Calculated properties

Compound; Space group; Case; measured; Method; Volume [Å³ per atom]
Li2YSbTe4; P2/m; -; -; r2SCAN; 28.9
WSi2 (tungsten disilicide); Pnma, no. 62; -0.8% biaxial strain in the (001) plane; unstrained WSi2 (I4/mmm): volume = 13.48 Å³/atom (diffraction); PBEsol; 13.9
Ga2SiO3; P1, no. 1; no spin; -; r2SCAN; 14.5
B82 Ni2In; -; -; volume = 12.97 Å³/atom (diffraction); r2SCAN; 13.6
Ni3Si4; C2/m; -; -; r2SCAN; 12.5
Ba4CuAgAu8Sb6; I-42m, no. 121; -; -; MACE-MPA-0 (machine-learned potential); 26.4
Sc2TiIn3; Cmmm, no. 65; -; -; r2SCAN; 21.2
ordered In0.8Al0.2P0.8Sb0.2; R3m, no. 160; -; -; rev-vdW-DF2; 27.0